First-principles data

| crystal | space group | system | functional | volume per atom [A^3/atom] | experiment |
|---|---|---|---|---|---|
| wolframite-type MoMgO4 | P2/c | at a pressure of 2 GPa | HSE06 | 10.7 | MoMgO4 (C2/m) at ambient pressure: volume = 13.23 Å³/atom (293 K, diffraction) |
| Cu2SrF6 | C2/m | - | r2SCAN | 14.5 | - |
| Au5Sr12N2 | C2/m | - | r2SCAN | 33.8 | - |
| AgFeSb | P4/nmm | - | PET-OMat-S (machine-learned potential) | 18.6 | - |